DFT results

N2NaNb (space group #166), (10-11) facet, terminated by a half layer of Na over N, from the bulk band edges by DFT-r2SCAN → surface electron affinity 2.33 eV
Ag2O7W2 (space group #2) by DFT-r2SCAN → E(VB) − E(VB−1) 0.16 eV
NiPt2Si3Ti3 (space group #156), ε_[11-20] = -1%, uniaxial by DFT-r2SCAN → computed bandgap energy 0.96 eV
amorphous Ti-La-O (cation ratio Ti:La = 75:25) by r2SCAN+rVV10 (remark: a learned potential made the glass) → mean Z*_La 4.47 e, mean Z*_O -2.57 e, mean Z*_Ti 4.93 e
Ca2InNi4Sb3 (space group #115) by DFT-r2SCAN → Re εr at 633 nm wavelength -2.3, imaginary part of the dielectric constant at a wavelength of 633 nm 12
F4FeRb2 (space group #139) by r2SCAN+U → magnetic moment per atom 0.00 μ_B/atom
Br4CuLi2Na (space group #121), Li vacancy by DFT-HSE06 (remark: further charges may be stable) → acceptor ionization energy (0/-) 0.60 eV, (0/-) charge transition level below the CBM 3.43 eV
LaPtP (space group P-6m2) by DFT-r2SCAN → La 5d PDOS at EF (states/eV/La atom) 0.66, La 4f PDOS at EF (states/eV/La atom) 0.055, Pt 5d PDOS at EF (states/eV/Pt atom) 0.087, P 3p PDOS at EF (states/eV/P atom) 0.15
Cu3Hf5In3Pt2Sn2 (space group #8) by r2SCAN+rVV10 → rigidity modulus 72 GPa, elastic modulus (E) 182 GPa
chalcopyrite As2CdSn by DFT-HSE06 → computed minimum direct energy gap 0.21 eV; vs expt.: band gap 0.26 eV (chalcopyrite, 0 K)
amorphous Ge39Se40Te21 by r2SCAN with HSE06's shift (remark: a learned potential made the glass) → real part of the refractive index at 1550 nm 3.200
3C-CSi, Co-on-Si substitution by r2SCAN with HSE06 band edges → spectral width of the emission at T = 300 K (h⁺ capture, initial q = 0) 0.37 eV
C2SSc4 (space group #63) by DFT-r2SCAN → maximum atomic magnetic moment μ_max 0.13 μ_B, magnetic polarization J 0.00 T, absolute spin polarisation at the Fermi level 0.00 %, energy by which FM order is favored over the best competing order -24 meV per magnetic atom
O3SeSr (space group #11) by DFT-r2SCAN → optical dielectric constant 3.24, ionic dielectric constant ε_ion 8.39, RI 1.80, birefringence δ 0.119, reflectance in the transparent region below the gap 0.082, electronic polarisability 7.82 Å³ per formula unit
pyrite-type NiS2 (space group #205) by r2SCAN0 → atomic volume 16.0 A^3/atom; vs expt.: volume 15.33 Å³/atom (diffraction)
BGa2LaRu2 (space group #123) by DFT-r2SCAN → La 5d PDOS at EF (states/eV/La atom) 0.30, La 4f PDOS at EF (states/eV/La atom) 0.052, Ru 4d PDOS at EF (states/eV/Ru atom) 0.31, Ga 4s PDOS at EF (states/eV/Ga atom) 0.024, Ga 4p PDOS at EF (states/eV/Ga atom) 0.15, B 2p PDOS at EF (states/eV/B atom) 0.032
BiPdS (space group #198), (100) facet by r2SCAN+rVV10 → E_ads of intact CO2 with the calculation's own functional -0.32 eV
antifluorite Na2S (space group #225), temperature: 300 K by DFT-r2SCAN → phonon thermal conductivity 7.0 W/mK, isotope-pure lattice thermal conductivity (LTC) 7.0 W/mK, lattice thermal conductivity at a crystallite size of 100 nm 5.2 W/mK, phonon thermal diffusivity 4.2 mm²/s, CV 1.69 MJ/(m³ K), Cv-weighted anharmonic phonon linewidth as % of frequency 2.4
Pr3Mn4Sn4 (space group Immm) by DFT-r2SCAN → 5p orbital population per Sn atom (occupied states) 3.3, centre of gravity of the occupied Sn 5p states with respect to the Fermi energy -2.53 eV
BaGeO8V2 (space group #147), temperature: 600 K by DFT-r2SCAN → frequency at which the normalised accumulated lattice thermal conductivity reaches 50% 86 1/cm, frequency at which the normalised accumulated lattice thermal conductivity reaches 90% 398 1/cm
Co4GePtSi4V2 (space group #107), under 7.5 GPa pressure by PBEsol+DMFT → maximum long-time d-shell magnetic moment in the paramagnetic phase 0.364 μ_B, largest instantaneous d-shell moment m_inst 1.860 μ_B, mass enhancement m*/m 1.395
NiP2PdSr2 (space group #187) by DFT-r2SCAN → hydrostatic bulk modulus 79.8 GPa
Re2S7TeTi2 (space group #6) by r2SCAN+D3(BJ) → mass density 5.989 g cm⁻³, average nearest-neighbor distance 2.402 Å, unit-cell parameter a 5.693 Å, lattice constant b 3.170 Å, c 12.60 Å, β (conventional cell) 90.63 deg
F6TiTl2 (space group #164), electron carriers by HSE06 + SOC (remark: The electrons are so heavy that they may hop rather than move in bands, which the calculation assumes) → thermopower at 600 K for a doping level of 1e+18 cm⁻³ -891 μV/K, thermopower at 600 K for a doping level of 1e+19 cm⁻³ -693 μV/K, thermopower at 600 K for a doping level of 1e+20 cm⁻³ -494 μV/K, thermopower at 600 K for a doping level of 1e+21 cm⁻³ -295 μV/K
zircon-type HfO4Si, P–vacancy defect pair (P_Si–V_Si) by DFT-HSE06 (remark: P_Si–v_Si(-3) may not be converged; P_Si–v_Si can rearrange into a lower defect) → metastable (2-/3-) charge transition level above the VBM 2.79 eV, metastable (2-/3-) charge transition level below the CBM 4.45 eV
wurtzite BP (space group P63mc) by PET-OMat-S (machine-learned potential) → atomic volume 11.8 A^3/atom; vs expt.: BP (F-43m): volume 11.68 Å³/atom (diffraction)
Bi2O4Zn (space group #12) by DFT-r2SCAN → mean Bi Bader volume 20.8 Å^3, mean Zn Bader volume 9.4 Å^3, mean O Bader volume 13.6 Å^3
hexagonal InFeO3 (space group P63/mmc), at 6 GPa by DFT-PBEsol (remark: not the ground state; doubtful) → softest optical mode frequency at q = 0 (negative if unstable) 82.61 1/cm
Pnma TiSi(110) on P63/mmc MoSe2(0001) by r2SCAN+rVV10 (remark: this method failed a lab check: work of separation) → work of separation 0.64 J/m^2
CaLaNi2Sb2 (space group P63/mmc) by DFT-r2SCAN → CIE 1976 lightness 69, redness (a*) 5, b* value 11, CIELAB chroma C* 13
Sr2CaTaO6 (space group C2/m) by DFT-r2SCAN → magnetic polarization J 0.081 T, spin polarization of the density of states at the Fermi level -100 %
CH on PtTeS by HSE06 with r2SCAN's spin-orbit shift (remark: unreliable, as it has next to no gap) → computed bandgap of the bottom layer 1.23 eV, computed bandgap of the top layer 4.32 eV